Computed values

Q: What does DFT (r2SCAN) give for monoclinic Ag4O9Y4 (Pm)?
A: The calculated Eg (direct) is 0.73 eV.

Task: estimate the hybrid DFT (HSE06) result for Ge4TeSe3 (Pm).
Answer: calculated Eg (direct) 0.35 eV

Task: estimate the hybrid DFT (HSE06) result for tetragonal BiO6Ra2Ta (I4/m).
Answer: calculated Eg (direct) 3.81 eV

Q: What does hybrid DFT (HSE06) give for Li2In4S5 (P-3m1)?
A: The calculated Eg (direct) is 0.53 eV.

Q: What does DFT (r2SCAN) give for monoclinic LuO4Sb (C2/c)?
A: The calculated Eg (direct) is 2.89 eV.

Q: What does hybrid DFT (HSE06) give for rhombohedral BiSbTe3 (R3m)?
A: The calculated Eg (direct) is 0.64 eV.

Q: What does hybrid DFT (HSE06) give for PaSe2Br (P21/m)?
A: The calculated Eg (direct) is 1.15 eV.

Task: estimate the hybrid DFT (HSE06) result for hexagonal CoOSeSr (P63mc).
Answer: calculated Eg (direct) 3.46 eV

Task: estimate the hybrid DFT (HSE06) result for monoclinic Br6Cs3In (P21/c).
Answer: calculated Eg (direct) 4.25 eV

Q: What does DFT (r2SCAN) give for monoclinic N6NaRb (C2/c)?
A: The calculated Eg (direct) is 4.66 eV.

Q: What does hybrid DFT (HSE06) give for AgAlO2 (Pna21)?
A: The calculated Eg (direct) is 2.64 eV.

Task: estimate the hybrid DFT (HSE06) result for Tl3BS3 (P21/m).
Answer: calculated Eg (direct) 2.03 eV

Task: estimate the hybrid DFT (HSE06) result for triclinic Br6PtTe2 (P-1).
Answer: calculated Eg (direct) 2.11 eV

Q: What does hybrid DFT (HSE06) give for orthorhombic Bi2K4Zn (C2221)?
A: The calculated Eg (direct) is 0.98 eV.

Experimentally, CaSnN2 (R-3m) has a band gap of 2.3 eV (UV-vis diffuse reflectance).
Task: estimate the hybrid DFT (HSE06) result for CaSnN2 (R-3m).
Answer: calculated Eg (direct) 2.90 eV

Task: estimate the hybrid DFT (HSE06) result for rhombohedral Cs2ZrF6 (cesium hexafluorozirconate) (R-3m).
Answer: calculated Eg (direct) 9.24 eV

Q: What does hybrid DFT (HSE06) give for Rb2ScReO6 (Fm-3m)?
A: The calculated Eg (direct) is 2.69 eV.

Task: estimate the DFT (r2SCAN) result for tetragonal BaIn2MnO5 (I4/mcm).
Answer: calculated Eg (direct) 0.40 eV

Q: What does hybrid DFT (HSE06) give for orthorhombic CoO3Rb2 (Cmme)?
A: The calculated Eg (direct) is 3.08 eV and the theoretical density is 3.79 g/cc.

Task: estimate the hybrid DFT (HSE06) result for rhombohedral F2KTl (R-3m).
Answer: calculated Eg (direct) 4.64 eV

In experiments on GeO2 (P42/mnm), the optical gap is 5.35 eV (rutile, direct-allowed transition) and the density is 6.3 g/cm³ (tetragonal).
Q: What does PBE0 give for argutite (germanium dioxide)?
A: The calculated Eg (direct) is 4.55 eV and the theoretical density is 6.25 g/cc.

Task: estimate the hybrid DFT (HSE06) result for rhombohedral BaUO4 (barium uranate) (R-3m).
Answer: calculated Eg (direct) 3.71 eV

Task: estimate the hybrid DFT (HSE06) result for BeB6As3 (R-3).
Answer: calculated Eg (direct) 1.38 eV

Task: estimate the hybrid DFT (HSE06) result for Cu2Al4Te7 (C2).
Answer: calculated Eg (direct) 2.27 eV

Task: estimate the hybrid DFT (HSE06) result for monoclinic As2OS2 (Cm).
Answer: calculated Eg (direct) 2.67 eV

When LiMgO4V (Cmcm) is measured, the band gap is 3.43 eV (powder, UV-Vis diffuse reflectance).
Q: What does hybrid DFT (HSE06) give for orthorhombic LiMgO4V (Cmcm)?
A: The calculated Eg (direct) is 5.20 eV.

Q: What does hybrid DFT (HSE06) give for tetragonal Cl4CsTl (I41/a)?
A: The calculated Eg (direct) is 3.94 eV.

Q: What does hybrid DFT (HSE06) give for LuCmO3 (Cm)?
A: The calculated Eg (direct) is 4.53 eV.

Q: What does r²SCAN+U give for monoclinic Mn2O8V3 (C2/m)?
A: The calculated Eg (direct) is 0.89 eV.

Q: What does hybrid DFT (HSE06) give for monoclinic Er2Ge2O7 (erbium pyrogermanate) (C2/m) (remark: 4f levels left out)?
A: The calculated Eg (direct) is 5.98 eV.

Q: What does hybrid DFT (HSE06) give for HgMn3Te4 (I-42m)?
A: The calculated Eg (direct) is 2.11 eV.

Task: estimate the hybrid DFT (HSE06) result for orthorhombic AuRbSe (Cmcm).
Answer: calculated Eg (direct) 2.86 eV, theoretical density 5.79 g/cc and energy above the convex hull of competing phases -43 meV/atom